Computed values

compound, symmetry, case, functional, remark, result, observed
trigonal RuIrPbO₆, "P312, No. 149", at 8 GPa, r2SCAN, -, net magnetic moment 0.11 μB per atom, -
rhombohedral Ga₃AlN₄, "R3m, No. 160", "+1.6% uniaxial strain along [11-20], other dimensions held", PET-OMat-S (machine-learned potential), -, lowest optical phonon at the zone centre (negative if imaginary) 105.1 cm⁻¹, -
cubic CoSbTe, "P2₁3, No. 198", -, r2SCAN, -, mean electron effective mass 1.60 electron masses, -
rhombohedral V₁₂Ni₃Ga₄N₄S(3-1-21) surface, "R3, No. 146", no spin, r2SCAN, -, surface energy 2.44 J/m², -
orthorhombic LaCo₂SiC, "Cmcm, No. 63", -, r2SCAN, -, nearest neighbours (Co–C) 1.77 Å; nearest neighbours (Co–Si) 2.41 Å; nearest neighbours (La–C) 2.67 Å, -
delafossite platinum cobalt oxide, -, -, r2SCAN+U, -, calculated band gap with spin-orbit coupling 0.00 eV, "band gap 0 eV (delafossite 3R, metallic, no gap)"
monoclinic AgInTeS, "Cc, No. 9", "H interstitial (Hᵢ), in the growth that favours it most", r2SCAN+rVV10 with HSE06 band edges, further charges may be stable, formation energy with Fermi level in mid gap 1.23 eV, -
hexagonal Ca₃SeC₃, "P-6m2, No. 187", -, PBEsol, -, elastic constant C13 22.04 GPa; elastic constant C33 132.5 GPa; elastic constant C44 27.84 GPa; Poisson's ratio (Hill average) 0.290; longitudinal speed of sound in a polycrystal 5.925 km/s; transverse speed of sound in a polycrystal 3.220 km/s, -
BaMgBiSb, I4/mmm, -, r2SCAN+rVV10, -, permittivity at 633 nm (ε1) 7.8; permittivity at 633 nm (ε2) 3.1, -
alpha′-gallium sesquisulfide, "Cc, No. 9", at 600 K, r2SCAN, -, lattice thermal conductivity 3.6 W/(m K); isotopically pure lattice thermal conductivity 3.6 W/(m K); lattice thermal conductivity in 100 nm grains 2.3 W/(m K); lattice thermal diffusivity 2.0 mm²/s; isochoric heat capacity 1.83 MJ/(m³ K); heat capacity weighted anharmonic linewidth percent of frequency 2.6, -
monoclinic Cu₂ZnGeTeS₃, "Cm, No. 8", -, r2SCAN+rVV10, -, shear modulus 33 GPa; Young's modulus 87 GPa, -
tetragonal Sc₄PS₃, "I4/mmm, No. 139", -, r2SCAN, -, wavelength (dip in reflectance) 520 nm; reflectance (dip in reflectance) 9 %, -
monoclinic Na₂ZnGeO₄, "Pc, No. 7", -, HSE06, -, calculated band gap 4.54 eV, -
MgSnBi2, I-42d, -, r2SCAN+rVV10, -, highest mode slope 10.8 cm-1/GPa; highest mode Gruneisen parameter 1.62; least Gruneisen parameter of modes from 50 cm-1 1.2; bulk modulus 36 GPa, -
TiSi₂(010) [Cmcm]/TbN(100) [Fm-3m] interface, -, -, r2SCAN+rVV10 with HSE06 band edges, this method failed a lab check: a barrier's change between two metals on one substrate; 4f levels left out, electron barrier -0.142 eV; hole barrier 0.871 eV, -
tetragonal BaLaMn₂O₆, "P4/mmm, No. 123", -, r2SCAN+U, -, mean Bader basin volume (Ba) 20.2 Å³; mean Bader basin volume (La) 17.0 Å³; mean Bader basin volume (Mn) 7.0 Å³; mean Bader basin volume (O) 11.4 Å³, -
TcBr4, Pbca, -, r2SCAN+rVV10, -, electron density of states mass 8.5 m_e; effective density of conduction states at 300 K 6.3e+20 per cm³; distance to the next conduction band of its spin 0.00 eV; hole mass 20 m_e; hole density of states mass 12 m_e; effective density of valence states at 300 K 1.1e+21 per cm³, -
RbAlBr5Cl, P1, -, PBEsol, -, mean electronic relative permittivity 2.933; long-wavelength refractive index (mean over directions) 1.713, -
trigonal LuZrSbO₆, "P312, No. 149", on the lattice of LaZrSbO6, SevenNet-l3i5 (machine-learned potential), -, shear modulus (Hill average) 46.74 GPa; Young's modulus (Hill average) 118.7 GPa; elastic constant C11 195.0 GPa; elastic constant C12 80.23 GPa; elastic constant C13 38.04 GPa; elastic constant C33 113.5 GPa, -
tetragonal copper(II) gallate, "I4₁/amd, No. 141", -, r2SCAN+U, without LO-TO splitting, highest zone-center phonon frequency 700 cm⁻¹, -
monoclinic CuV(PO₄)₂, "P2₁/m, No. 11", -, r2SCAN, -, bulk modulus 51 GPa, -
tetragonal BaRhAuP, "P4/nmm, No. 129", -, r2SCAN, -, calculated band gap with spin-orbit coupling 0.00 eV, -
tetragonal Ga₄GeSb₂Te, "I-42m, No. 121", -, DD-RSH-CAM with spin-orbit coupling, -, calculated excess of the least direct gap over the band gap by DD-RSH-CAM 0.03 eV, -
trigonal SrZn₂F₆, "P-31m, No. 162", "+2% uniaxial strain along [1-100], other dimensions held", r2SCAN, -, lowest optical phonon at the zone centre (negative if imaginary) 96.00 cm⁻¹; mean electronic relative permittivity 2.172; long-wavelength refractive index (mean over directions) 1.474, -